{"compound": "Nb2SrO6", "space_group": "P-3c1", "method": "DFT (r2SCAN)", "computed band gap [eV]": 4.4, "lab value": "Nb2SrO6 (P21/c): band gap = 4.18 eV (powder, UV-vis diffuse reflectance absorption edge)"}
{"compound": "Mn3CdO4", "space_group": "P-43m", "method": "r2SCAN+U", "net spin moment [μB/atom]": 0.0}
{"compound": "SbIF2", "space_group": "Cm", "method": "an independent-particle absorption spectrum (r2SCAN, shifted to HSE06's gap)", "electronic contribution to the relative permittivity at the independent-particle level": 4.04, "constringence": 14.1, "computed energy of the absorption threshold above the fundamental gap [eV]": 0.25}
{"compound": "Fe2CoRh", "space_group": "Fm-3m", "method": "DFT-LDA", "remark": "doubtful: it includes the strain energy of another functional's geometry", "mixing energy relative to FeRh and FeCo in the Pm-3m structure [meV/atom]": 32.91}
{"compound": "WNbS2Se2", "space_group": "Pm", "system": "-1.5% uniaxial strain along [010]", "method": "PBE+D3(BJ)", "lattice constant a [angstrom]": 5.696, "lattice parameter b [angstrom]": 3.231, "unit-cell parameter c [angstrom]": 12.43, "crystal density [g/cc]": 7.242, "mean NN distance [angstrom]": 2.470, "min. S–1NN distance [angstrom]": 2.419}
{"compound": "Pb2AgSeI3", "space_group": "P3m1", "method": "PBE0", "E_form [eV per atom]": -0.6}
{"compound": "NiAg2Cl4", "space_group": "Cmmm", "method": "r2SCAN+U", "crystal density [g/cc]": 4.29, "formation energy ΔEcp relative to the most competing phases [meV/atom]": 22}
{"compound": "hexagonal VB2", "system": "+0.75% uniaxial strain along [11-20]", "method": "DFT (r2SCAN)", "electrical resistivity at 300 K [micro-ohm cm]": 8, "lab value": "unstrained VB2 (P6/mmm): resistivity = 13 μΩ cm"}
{"compound": "LiHg2InTe4", "space_group": "I-42m", "method": "DFT (PBEsol)", "crystal density [g/cc]": 6.43}
{"compound": "BeNbSi", "space_group": "P-6m2", "method": "DFT (PBE)", "E_form [eV per atom]": -0.4}
{"compound": "GaInAsSb", "space_group": "Pmm2", "method": "RPBE", "atomic volume [Å3/atom]": 31}
{"compound": "SnTl4Se3", "space_group": "I4/mcm", "method": "hybrid DFT (HSE06)", "computed band gap [eV]": 0.0}
{"compound": "Dy2GeI2", "space_group": "P-3m1", "method": "r2SCAN+rVV10", "crystal density [g/cc]": 6.71, "formation energy ΔEcp relative to the most competing phases [meV/atom]": -51}
{"compound": "AlBeCsF6", "space_group": "P21/m", "method": "DFT (r2SCAN)", "crystal density [g/cc]": 3.53, "formation energy ΔEcp relative to the most competing phases [meV/atom]": 27, "E_coh per atom [eV per atom]": 5.06}
{"compound": "phi-In2Ag", "system": "at 4 GPa", "method": "DFT (r2SCAN)", "electrical resistivity at 300 K [micro-ohm cm]": 10}
{"compound": "tetragonal SiS2", "space_group": "I-42d", "system": "-4.5% biaxial strain in the (001) plane", "method": "HSE06@PBE", "computed direct band gap [eV]": 3.841}
{"compound": "BiAcBr", "space_group": "Cmcm", "method": "vdW-DF3-opt2", "net spin moment [μB/atom]": 0.0}
{"compound": "CsInO2", "space_group": "C2/c", "method": "DFT (r2SCAN)", "E_form [eV per atom]": -1.6}
{"compound": "Cu2Ag2BaS3", "space_group": "Cmcm", "method": "a learned potential, at 300 K with vibrations, on a structure that the potential relaxed and DFT didn't", "volume at 300 K from a machine-learned potential including vibrational effects [Å3/atom]": 19.88}
{"compound": "GaNiLa", "space_group": "Pnma", "method": "DFT (r2SCAN)", "atomic volume [Å3/atom]": 20, "lab value": "GaNiLa (P21/c): volume = 20.64 Å³/atom (diffraction)"}
{"compound": "Sn2Pt3Mg3Ge", "space_group": "Imm2", "method": "DFT (r2SCAN)", "energy width of the hyperbolic regime [eV]": 0.00, "metric chroma (C*)": 37, "CIE L*": 90, "red–green coordinate a*": -7, "b* value": 37, "minimum principal-axis plasma energy ħω_p,min [eV]": 6.27}
{"compound": "Ti2O3F", "space_group": "Amm2", "method": "r2SCAN+rVV10", "minimum principal-axis plasma energy ħω_p,min [eV]": 1.17, "α_sol (flat surface) [%]": 79, "plasmonic figure of merit −ε′/ε″ at 633 nm": 0.00, "reflectivity R(λ = 633 nm) [%]": 8, "reflectivity difference ΔR between polarisations at λ = 633 nm [points]": 7}
{"compound": "CaK5Rb2H4", "space_group": "P4/mmm", "method": "DFT (r2SCAN)", "computed band gap [eV]": 0.0}
{"compound": "NaAlS2O8", "space_group": "P-4", "method": "DFT (r2SCAN)", "εs": 5}
{"compound": "NbW", "space_group": "Pm-3m", "method": "revPBE", "atomic volume [Å3/atom]": 17}
{"compound": "In3Cs2", "space_group": "I4/mmm", "method": "r2SCAN+rVV10", "net spin moment [μB/atom]": 0.0}
{"compound": "CdGe5Te6", "space_group": "R3m", "system": "no spin", "method": "r2SCAN+rVV10", "crystal density [g/cc]": 6.12, "E_coh per atom [eV per atom]": 3.15}
{"compound": "HgCsCl2F", "space_group": "I4/mcm", "method": "r2SCAN+rVV10", "atomic volume [Å3/atom]": 26}
{"compound": "rutile ZnF2", "system": "+3% biaxial strain in the (001) plane", "method": "DFT (PBEsol)", "wavenumber of the lowest-lying optical phonon at the Brillouin zone centre (negative if imaginary) [cm-1]": 76.22, "κl,avg (300 K) [W m-1 K-1]": 6.096, "lattice thermal conductivity perpendicular to the c axis at 300 K [W m-1 K-1]": 4.919, "phonon thermal conductivity along the c-axis at 300 K [W m-1 K-1]": 8.451, "isotopically pure lattice thermal conductivity κ_pure at 300 K, averaged over x, y and z [W m-1 K-1]": 6.149}
{"compound": "SnCdK2S4", "space_group": "C2", "method": "DFT (PBEsol)", "crystal density [g/cc]": 3.25, "lab value": "SnCdK2S4 (monoclinic): density = 3.209 g/cm³ (calculated from lattice parameters, X-ray)"}
{"compound": "Na2HgTe", "space_group": "Fm-3m", "method": "DFT (r2SCAN)", "crystal density [g/cc]": 5.65, "E_coh per atom [eV per atom]": 2.00}
{"compound": "TaS2", "space_group": "P63/mmc", "method": "DFT-LDA", "crystal density [g/cc]": 7.61, "N(EF) [per eV per atom]": 0.75, "lab value": "density = 6.86 g/cm³ (hexagonal)"}